Calculations on ringwoodite (magnesium orthosilicate) ((110) biaxial strain, ε = +1%) with r2SCAN+D4 yield a frequency of the lowest Γ-point optical mode (negative values denote imaginary frequencies) of 203.6 1/cm, a direction-averaged optical dielectric constant of 2.905 and an orientationally averaged refractive index in the long-wavelength limit of 1.704. In the lab, unstrained Mg2SiO4 (olivine) shows a refractive index of 1.651 (at 589 nm, mean index).

With DFT-r2SCAN, we obtain for Ir2FeNi (space group I-4m2) a frequency of the lowest Γ-point optical mode (negative values denote imaginary frequencies) of 125.7 1/cm.

Calculations on tetragonal copper nitroprusside (CuFeC5N6O) ((001) biaxial strain, ε = +2.4%) with DFT-r2SCAN yield a frequency of the lowest Γ-point optical mode (negative values denote imaginary frequencies) of 28.65 1/cm.

With DFT-PBEsol, we obtain for Cu4Ca2SeO3 (space group Cm) a frequency of the lowest Γ-point optical mode (negative values denote imaginary frequencies) of 61.16 1/cm.

Calculations on WVNb (space group Imma) with PET-MAD-S 1.6 (machine-learned potential) yield a frequency of the lowest Γ-point optical mode (negative values denote imaginary frequencies) of 131.2 1/cm.

Calculations on 2H-CuScO2 (uniaxial strain ε = -1% along [0001]) with DFT-r2SCAN yield a frequency of the lowest Γ-point optical mode (negative values denote imaginary frequencies) of 46.91 1/cm, a direction-averaged optical dielectric constant of 5.508, an orientationally averaged refractive index in the long-wavelength limit of 2.347 and an extraordinary minus ordinary refractive index of -0.196.

With PBEsol+D4, we obtain for AlKSbH (space group R3m) ((0001) biaxial strain, ε = +2%) a frequency of the lowest Γ-point optical mode (negative values denote imaginary frequencies) of 85.19 1/cm, a direction-averaged optical dielectric constant of 7.134, an orientationally averaged refractive index in the long-wavelength limit of 2.671 and an extraordinary minus ordinary refractive index of -0.719.

With rVV10, we obtain for PtSnTiS6 (space group P3m1) (at the lattice parameters of HfSnPtS6) a frequency of the lowest Γ-point optical mode (negative values denote imaginary frequencies) of -77.86 1/cm.

Calculations on InMn2CuTe4 (space group I-42m) with DFT-r2SCAN yield a frequency of the lowest Γ-point optical mode (negative values denote imaginary frequencies) of 50.59 1/cm.

Calculations on InAl3As2Sb2 (space group R3m) (-3% biaxial strain in the (0001) plane) with PET-OMAD-S (machine-learned potential) yield a frequency of the lowest Γ-point optical mode (negative values denote imaginary frequencies) of 37.27 1/cm.

With DFT-PBEsol, we obtain for hcp silver (space group P63/mmc) ((11-20) biaxial strain, ε = +2%) a frequency of the lowest Γ-point optical mode (negative values denote imaginary frequencies) of 57.81 1/cm.

Calculations on CoPt3 (space group Pm-3m) (+3% biaxial strain in the (001) plane) with PET-OMat-S (machine-learned potential) yield a frequency of the lowest Γ-point optical mode (negative values denote imaginary frequencies) of 85.32 1/cm.

Calculations on WV4Zr (space group F-43m) with PET-MAD-S 1.6 (machine-learned potential) yield a frequency of the lowest Γ-point optical mode (negative values denote imaginary frequencies) of 144.7 1/cm.

With DFT-PBEsol, we obtain for tantalum phosphide (space group I41md) (uniaxial strain ε = -2.4% along [110]) a frequency of the lowest Γ-point optical mode (negative values denote imaginary frequencies) of 144.0 1/cm.

With DFT-PBEsol, we obtain for 3R-copper aluminum oxide a frequency of the lowest Γ-point optical mode (negative values denote imaginary frequencies) of 152.2 1/cm, a direction-averaged optical dielectric constant of 5.653, an orientationally averaged refractive index in the long-wavelength limit of 2.377 and an extraordinary minus ordinary refractive index of -0.347. Measurements on it find an electronic permittivity of 5.1 (single crystal, in the basal plane, fit to refractive-index dispersion from interference fringes).

Calculations on PbFe2Ca3O9 (space group P-3m1) with PET-OMat-S (machine-learned potential) (remark: doubtful: it relaxed to a cell whose proportions differ from the given one's by over 8%) yield a frequency of the lowest Γ-point optical mode (negative values denote imaginary frequencies) of -197.3 1/cm.

Calculations on PtMo3 (space group P2/m) with EAM (force field) (remark: doubtful: it relaxed to a cell whose proportions differ from the given one's by over 8%) yield a frequency of the lowest Γ-point optical mode (negative values denote imaginary frequencies) of 89.41 1/cm.

Calculations on ZnSnPb2Se4 (space group Pm) with DFT-r2SCAN yield a frequency of the lowest Γ-point optical mode (negative values denote imaginary frequencies) of 16.48 1/cm, a direction-averaged optical dielectric constant of 8.314 and an orientationally averaged refractive index in the long-wavelength limit of 2.883.

With DFT-PBEsol, we obtain for Y2SiMoO8 (space group I-4) (+2.4% biaxial (001) strain at constant perpendicular cell length) a frequency of the lowest Γ-point optical mode (negative values denote imaginary frequencies) of 97.09 1/cm, a direction-averaged optical dielectric constant of 4.716, an orientationally averaged refractive index in the long-wavelength limit of 2.172 and an extraordinary minus ordinary refractive index of -0.096.

Calculations on SnMgNa2Te4 (space group P2/m) with DFT-r2SCAN yield a frequency of the lowest Γ-point optical mode (negative values denote imaginary frequencies) of 42.17 1/cm.

Calculations on SnCoTa (space group F-43m) (at the lattice parameters of VCoSn) with DFT-PBEsol yield a frequency of the lowest Γ-point optical mode (negative values denote imaginary frequencies) of 214.0 1/cm.

Calculations on tungsten pentafluoride (space group C2/c) (+2.4% biaxial (001) strain at constant perpendicular cell length) with r2SCAN+rVV10 yield a frequency of the lowest Γ-point optical mode (negative values denote imaginary frequencies) of 64.23 1/cm.

With optB88-vdW, we obtain for θ-tantalum nitride ((10-10) biaxial strain, ε = +1.5%) a frequency of the lowest Γ-point optical mode (negative values denote imaginary frequencies) of 478.5 1/cm.

Calculations on PbSi3C3Sn (space group Pm) with DFT-r2SCAN yield a frequency of the lowest Γ-point optical mode (negative values denote imaginary frequencies) of 72.14 1/cm.